Computed values

HSE predicts that TaCoGe [P4/nmm] has a lowest optical phonon at the zone centre (negative if imaginary) of 92.26 cm⁻¹.
PET-OMAD-S (machine-learned potential) gives Mg3RuPd2Pb3 [P-62m] an elastic constant C44 of 36.07 GPa, a Poisson's ratio (Hill average) of 0.346, a longitudinal speed of sound in a polycrystal of 3.604 km/s, a transverse speed of sound in a polycrystal of 1.748 km/s and an elastic Debye temperature of 217.8 K.
r²SCAN+U+rVV10 gives C6H18Mn2O16 [P-1] a volume of 9 Å³ per atom. As measured, it has a volume of 9.05 Å³/atom (293 K, diffraction).
HSE06 with spin–orbit coupling gives Ag2HgSiTe2Se2 [C2] a undoped Seebeck coefficient (best conducting, 600 K) of -342 μV/K, a undoped Seebeck coefficient (best conducting, 900 K) of -343 μV/K, a undoped Seebeck coefficient (second, 600 K) of -441 μV/K, a undoped Seebeck coefficient (second, 900 K) of -320 μV/K, a undoped Seebeck coefficient (third, 600 K) of -583 μV/K and a undoped Seebeck coefficient (third, 900 K) of -324 μV/K.
DFT-LDA predicts that Pb3HgTe4 [Pm] has a theoretical smallest direct gap of 0.767 eV.
r²SCAN+U predicts that MgCo2V2O8 [C2/m] has an elastic constant (C44) of 55.8 GPa, an elastic constant (C55) of 59.6 GPa, an elastic constant (C66) of 71.9 GPa, an elastic constant (C15) of -9.1 GPa, an elastic constant (C25) of -1.3 GPa and an elastic constant (C35) of -8.8 GPa.
r²SCAN with spin–orbit coupling gives electron transport in TiFeCoAl [F-43m] (remark: The undoped crystal's own electrons and holes change the coefficient by 10 μV/K or more up to 10¹⁹ per cm³ at 600 K and up to 10²⁰ at 900 K, and the second set's often at heavier doping and lower temperature too. Those values, of which some even have their sign reversed, hang on the gap, and on giving electrons and holes the same relaxation time. HSE06 gives these bands a gap of 1.43 eV) a highest power factor over relaxation time (300 K) of 46 ×10¹⁰ W/(m K² s), a highest power factor over relaxation time (600 K) of 88 ×10¹⁰ W/(m K² s) and a highest power factor over relaxation time (900 K) of 110 ×10¹⁰ W/(m K² s).
r²SCAN with spin–orbit coupling predicts that p-type carriers in In4B6O15 [R3] has a Seebeck coefficient at 300 K (doping 1e+18 per cm³) of 690 μV/K, a Seebeck coefficient at 300 K (doping 1e+19 per cm³) of 492 μV/K, a Seebeck coefficient at 300 K (doping 1e+20 per cm³) of 294 μV/K and a Seebeck coefficient at 300 K (doping 1e+21 per cm³) of 102 μV/K.